Crystal  Symmetry  System  experimental value  Theory  Result
monoclinic MoRbO$_3$F  P2$_1$, monoclinic  -  -  r2SCAN  net spin moment 0.00 Bohr magnetons per atom
body-centered cubic V  -  -  a = 3.02 Å (cubic), density = 6110 kg/m³ (cubic, 298 K)  PBEsol  cell parameter a 2.958 Å; density 6.536 g/cm³; average nearest-neighbour interatomic distance 2.562 Å; distance from vanadium to the closest atom in its first coordination shell 2.562 Å; largest V–ligand distance in the first coordination shell 2.562 Å
rock salt BaSe  Fm$\bar{3}$m, cubic  at 4 gigapascals  BaSe (NaCl structure, Fm-3m) at ambient pressure: smallest direct gap = 3.66 eV (2 K, at X)  B3PW91  calculated direct band gap 3.250 eV
tetragonal TaSiAs  P4/nmm, tetragonal  -  volume = 16.03 Å³/atom (diffraction)  PET-OMAD-S (machine-learned potential)  volume per atom 15.8 Å³ per atom
orthorhombic SnSr$_2$N  Cmcm, orthorhombic  -  -  rev-vdW-DF2  density 5.04 g/cm³; signed distance to the hull of all other phases (positive above) 42 meV atom⁻¹; density of states at the Fermi energy 0.25 per eV per atom
MgCrMoO4  C2  -  -  HSE06  volume per atom 10.9 Å³ per atom
D022 TiAl3  I4/mmm  -0.75% biaxial strain in the (001) plane  -  SevenNet-l3i5 (machine-learned potential)  E(ε) − E(0) 1.174 meV atom⁻¹; mean in-plane normal stress in the tension-positive convention -1.603 GPa
K3InBiAs  Pmc21  -  -  r2SCAN  density 4.26 g/cm³; signed distance to the hull of all other phases (positive above) 28 meV atom⁻¹; E$_{coh}$ per atom 2.22 eV atom⁻¹; density of states at the Fermi energy 0.01 per eV per atom